When BiInTe₂ (R3m) is calculated with r2SCAN + spin-orbit coupling (remark: The undoped crystal's own electrons and holes change the coefficient by 10 μV/K or more up to 10²⁰ per cm³ at 300 K, up to 10²⁰ at 600 K and up to 10²⁰ at 900 K, and the second set's often at heavier doping and lower temperature too. Those values hang on the overlap, and on giving electrons and holes the same relaxation time. r2SCAN can close a real gap. HSE06 gives these bands no gap), the undoped electrical conductivity over relaxation time along the a axis at 300 K is 10 ×10¹⁸ per Ω m s, the undoped electrical conductivity over relaxation time along the a axis at 600 K is 14 ×10¹⁸ per Ω m s, the undoped electrical conductivity over relaxation time along the a axis at 900 K is 22 ×10¹⁸ per Ω m s, the conductivity-to-relaxation-time ratio (undoped, c direction, 300 K) is 17 ×10¹⁸ per Ω m s, the conductivity-to-relaxation-time ratio (undoped, c direction, 600 K) is 25 ×10¹⁸ per Ω m s and the conductivity-to-relaxation-time ratio (undoped, c direction, 900 K) is 36 ×10¹⁸ per Ω m s.
We ran HSE06 hybrid DFT on the (100) surface of Be2Sn2AsP3 (C2) (ending in half a plane of AsP over BeSn, from the bulk band edges) and found that its surface ionization energy is 5.6 eV.
When hole transport in BiSiTe₃ (P-31m) is calculated with r2SCAN + spin-orbit coupling (remark: The undoped crystal's own electrons and holes change the coefficient by 10 μV/K or more up to 10¹⁹ per cm³ at 600 K and up to 10¹⁹ at 900 K, and the second set's often at heavier doping and lower temperature too. Those values, of which some even have their sign reversed, hang on the gap, and on giving electrons and holes the same relaxation time. r2SCAN usually makes a gap too narrow. HSE06 gives these bands a gap of 0.34 eV), the Seebeck coefficient α for a doping density of 1e+18/cm³ at 600 K is 28 uV/K, the Seebeck coefficient α for a doping density of 1e+19/cm³ at 600 K is 317 uV/K, the Seebeck coefficient α for a doping density of 1e+20/cm³ at 600 K is 186 uV/K and the Seebeck coefficient α for a doping density of 1e+21/cm³ at 600 K is 77 uV/K.
When SiC (carborundum) (P3m1) (-1% uniaxial deformation along [1-100]) is calculated with GFN1-xTB (tight binding), the average volume per atom is 11 Å³ per atom. When unstrained SiC (R3m) is measured, the volume is 10.33 Å³/atom (diffraction).